Calculated properties

Formula  Space group  System  expt.  Theory  Remark  Result
MoPt$_{2}$Ag  P4/mmm, no. 123  -  -  DFT (r2SCAN)  -  lattice constant a 2.798 Å; lattice constant c 8.006 Å; density 15.73 g/cm³; mean distance to the nearest neighbour 2.739 Å; shortest distance between two atoms 2.719 Å
(1 0 3)-oriented Hf$_{3}$Pt$_{2}$CuIn$_{2}$Sb surface  I-4m2, no. 119  -  -  DFT (r2SCAN)  may be polar  surface energy 1.62 J/m²
Na$_{2}$TbDyTe$_{4}$  P2/m, no. 10  -  -  r2SCAN+rVV10  -  electron density of states mass 1.1 m_e; effective density of conduction states at 300 K 3.1e+19 per cm³; distance to the next conduction band 0.00 eV; hole mass 0.53 m_e; hole density of states mass 0.97 m_e; effective density of valence states at 300 K 2.4e+19 per cm³
In$_{2}$SnI$_{2}$Cl$_{2}$  Immm, no. 71  -  -  r2SCAN+rVV10  -  nearest neighbours (Sn–Cl) 2.84 Å; nearest neighbours (Sn–I) 3.13 Å; nearest neighbours (In–I) 3.27 Å
Cs$_{2}$TlUCl$_{8}$  P2/m, no. 10  -  -  r2SCAN+U  -  sizes of spin moments (with spin-orbit coupling, U) 1.03 μB; net spin moment (with spin-orbit coupling) 0.93 μB per formula unit
SrLaAu2  P4/mmm  -  -  DFT (r2SCAN)  -  unscreened plasma energy of free electrons 5.57 eV; least unscreened plasma energy over polarisations 5.47 eV; lowest plasmon 2.80 eV; width of clear window above plasmon 0.00 eV; plasmonic quality −ε1/ε2 at 633 nm 1.1; sunlight absorbed by an opaque piece 36 %
NaAg$_{3}$S$_{2}$  Fd-3m, no. 227  -  -  DFT (r2SCAN)  -  electron effective mass 0.29 electron masses
cubic InAgCs$_{2}$Cl$_{6}$  -  -  a = 10.47 Å (cubic double perovskite (elpasolite), 300 K, powder XRD)  vdW-DF2  -  lattice constant a 10.816 Å
CsTl$_{2}$In$_{3}$Br$_{6}$  C2/m, no. 12  -  -  r2SCAN+rVV10  -  electrons per atom (filled shells, Cs 5p) 6.0; band centre from the valence band top (filled shells, Cs 5p) -7.61 eV; electrons per atom (filled shells, Tl 6s) 1.9; band centre from the valence band top (filled shells, Tl 6s) -4.14 eV; electrons per atom (filled shells, Tl 6p) 0.9; electrons per atom (filled shells, In 5s) 1.8
Ba$_{2}$AlSiP  P2$_{1}$/m, no. 11  -  -  r2SCAN+rVV10  -  mean Bader charge (Ba) 1.30 e; mean Bader charge (Al) 1.53 e; mean Bader charge (Si) -2.15 e; mean Bader charge (P) -1.97 e
BaGa$_{2}$As$_{2}$  P2$_{1}$/c, no. 14  substitutional tellurium impurity at the arsenic site, 4e site (0.24, 0.68, 0.05)  -  r2SCAN+rVV10 with HSE06 band edges  further charges may be stable  zero phonon line (hole capture at charge -1) 1.50 eV; relaxation energy (hole capture at charge -1) 0.33 eV; mean phonon energy (hole capture at charge -1) 15 meV; lower bound on the Huang Rhys factor (hole capture at charge -1) 21.7; classical barrier to nonradiative capture (hole capture at charge -1) 1.01 eV; emission peak if radiative (hole capture at charge -1) 1.16 eV
Fe$_{7}$Al$_{8}$  P4/mmm, no. 123  double counting: fixed, bands: pbesol, kelvin: 600  -  PBEsol+DMFT at 600 K with a fixed double counting, paramagnetic  -  paramagnet's gap by DMFT 0.0 eV; mass enhancement by DMFT 1.74; electronic heat capacity coefficient γ by DMFT, per formula unit 83.6 mJ/(mol K²); paramagnet's largest lasting local moment along one axis by DMFT 0.77 μB; largest instantaneous local moment along one axis by DMFT 1.77 μB
BaCuZn  P-6m2  -  -  DFT (r2SCAN)  -  reflectance (450 nm) 55 %; reflectance (550 nm) 64 %; reflectance (633 nm) 70 %; reflectance (650 nm) 70 %
Ba2GeO4  Ama2  -  -  rigid-ion Morse (force field)  -  lowest optical phonon at the zone centre (negative if imaginary) 19.53 cm⁻¹
HfScRh2Cu2Si4  C222  -  -  DFT (PBEsol)  -  bulk modulus 170 GPa
Ba6SeS5  C2/m  -  -  r2SCAN+rVV10  -  mean Bader charge (Ba) 1.46 e; mean Bader charge (Se) -1.43 e; mean Bader charge (S) -1.47 e
BaSr$_{2}$WN$_{4}$  Pbca, no. 61  -  -  DFT (r2SCAN)  -  hole mass (along b) 4.6 m_e; hole mass (along a) 6.1 m_e; hole mass (along c) 8.6 m_e
Sc$_{3}$In$_{3}$ZrSe$_{8}$  R-3m, no. 166  -  -  r2SCAN+rVV10  -  rms displacement at 298 K (Se, c) 0.104 Å; rms displacement at 298 K (Se, perpendicular to c) 0.094 Å
SiSe$_{2}$  P2$_{1}$/c, no. 14  substitutional manganese impurity at the silicon site, 4e site (0.34, 0.15, 0.72)  -  r2SCAN+rVV10 with HSE06 band edges  -  transition level above valence band (0/-1) 1.31 eV; transition level below conduction band (0/-1) 1.78 eV; transition level above valence band (-1/-2) 2.35 eV; transition level below conduction band (-1/-2) 0.74 eV
Ba$_{3}$Sc$_{2}$Cr$_{2}$As$_{2}$O$_{5}$  I4/mmm, no. 139  -  -  DFT (PBEsol)  -  current weighted mean free path at 300 K 1.4 nm; size of the currents spin polarisation 0.0 %
(1 0 0)-oriented PbVO$_{3}$Cl surface  Pnma, no. 62  Pb-terminated, with O beneath, from the bulk band edges  -  hybrid DFT (HSE06)  -  surface electron affinity 3.71 eV
LiGaMn$_{2}$O$_{6}$  R3, no. 146  FM  -  DFT (PBEsol)  -  magnetic moment 0.60 μB per atom
CeB4  P4/mbm  -  -  DFT (r2SCAN)  -  mean Bader charge (Ce) 1.61 e; mean Bader charge (B) -0.40 e
Sr$_{2}$AgSn  P4/mmm, no. 123  -  -  DFT (r2SCAN)  -  mean Bader basin volume (Sr) 21.2 Å³; mean Bader basin volume (Ag) 37.5 Å³; mean Bader basin volume (Sn) 44.8 Å³
CdHgZn2Se4  P-42m  +4.5% shear strain between [110] and [001]  -  DFT (PBEsol)  -  lowest optical phonon at the zone centre (negative if imaginary) 30.34 cm⁻¹
calcium hydroxide/tungsten disulfide vdW heterojunction  -  -  -  r2SCAN+rVV10  -  binding energy 13.9 meV/Å²; spacing 2.34 Å; interface dipole -0.152 eV
La$_{3}$GaO$_{6}$  Cmc2$_{1}$, no. 36  -  -  DFT (r2SCAN)  signs depend on the cell's orientation  second-harmonic coefficient (d33) -2.16 pm/V; second-harmonic coefficient (d31) 1.56 pm/V; second-harmonic coefficient (d32) 1.01 pm/V
Ni$_{3}$Pt  Imm2, no. 44  -  -  hybrid DFT (HSE06)  -  computed band gap 0.00 eV
Ba$_{5}$Bi$_{2}$Te$_{2}$  R-3m, no. 166  -  -  hybrid DFT (HSE06)  -  computed band gap 1.61 eV
Ba$_{3}$Au$_{4}$  Immm, no. 71  -  -  DFT (r2SCAN)  -  mean Bader basin volume (Ba) 29.1 Å³; mean Bader basin volume (Au) 34.0 Å³
(11-20)-oriented KIrS$_{2}$ surface  R3m, no. 160  5.5 Å thick film  -  DFT (r2SCAN)  -  mean distance to the nearest neighbour 2.503 Å; distance between the film's outermost nuclei 4.863 Å; shortest distance between two atoms 2.280 Å
LuBiO$_{4}$  C2/c, no. 15  -  -  DFT (r2SCAN)  -  vibrational free energy (50 K) 59 meV/atom; vibrational free energy (100 K) 57 meV/atom; vibrational free energy (200 K) 46 meV/atom; vibrational free energy (298 K) 27 meV/atom; vibrational free energy (600 K) -70 meV/atom; vibrational free energy (1000 K) -254 meV/atom